First-principles data

Within r²SCAN+U, G-type Ce2Si2O7 is found to have a calculated energy gap of 1.76 eV. a SrRhAs(11-20) slab in P63/mmc (8.3 Å thick film) was studied in DFT-HSE06, where its calculated energy gap equals 0.00 eV. MgZn2MnS4 in I-42m was studied in DFT-HSE06, where its calculated energy gap equals 3.36 eV. Within DFT-HSE06, Ba2MnGe2O7 in P-421m is found to have a calculated energy gap of 3.57 eV. W6TcSi2 in I4/mmm was studied in DFT-r2SCAN, where its calculated energy gap equals 0.00 eV. Within DFT-HSE06, Sr4CrTaO8 in Cmmm is found to have a calculated energy gap of 4.34 eV. Within DFT-HSE06, BaRuAsF in P4/nmm is found to have a calculated energy gap of 0.00 eV. Within DFT-HSE06, MnGa2TeS3 in P1 is found to have a calculated energy gap of 2.93 eV. Sr3VPO8 in R3m was studied in SOGGA, where its calculated energy gap equals 3.80 eV. Within DFT-HSE06, NaPb2NpBr8 in P2/m is found to have a calculated energy gap of 3.28 eV. Within DFT-HSE06, Y2V3O9 in P21 is found to have a calculated energy gap of 2.08 eV. Within r²SCAN+U, Ca2FeTa2O8 in C2/c is found to have a calculated energy gap of 2.81 eV. W4SO7 in R3 was studied in DFT-HSE06, where its calculated energy gap equals 0.00 eV. CaAu3SnGe in P-6m2 was studied in PBEsol+SOC, where its calculated energy gap equals 0.00 eV. Experimentally, Cs2MgGe3Se8 (P212121) has a band gap of 2.04 eV (orthorhombic). Within r²SCAN0, Cs2MgGe3Se8 in P212121 is found to have a calculated energy gap of 3.55 eV. ZrPd2Si2 in Cmc21 was studied in DFT-HSE06, where its calculated energy gap equals 0.00 eV. ScNb2Zn6 in P6/mmm was studied in DFT-HSE06, where its calculated energy gap equals 0.00 eV. Within DFT-PBEsol, Mg2Cd in C2/c is found to have a calculated energy gap of 0.00 eV. Within DFT-r2SCAN, V6MoRh5 in P2/m is found to have a calculated energy gap of 0.00 eV. ordered Sc0.75Ga0.25N in Pmmm ((010) plane strained biaxially by +2.4%) was studied in PBEsol0, where its calculated energy gap equals 2.17 eV. Within HSE06+D3, GeSn2S4Se2 in C2/m is found to have a calculated energy gap of 1.47 eV. As measured, Cd0.6Zn0.4Te (alloy, F-43m) has a band gap of 1.84 eV (film, 4.5 K, exciton photoluminescence plus binding energy). Within HSEsol, ordered Cd0.6Zn0.4Te in R3m (uniaxially strained by +1.5% along [11-20]) is found to have a calculated energy gap of 1.56 eV. Within DD-RSH-CAM with spin-orbit coupling, SrGe3S4 in Pm is found to have a calculated energy gap of 1.20 eV. Within DFT-r2SCAN, ZrFe2B2 in I4/mmm is found to have a calculated energy gap of 0.00 eV.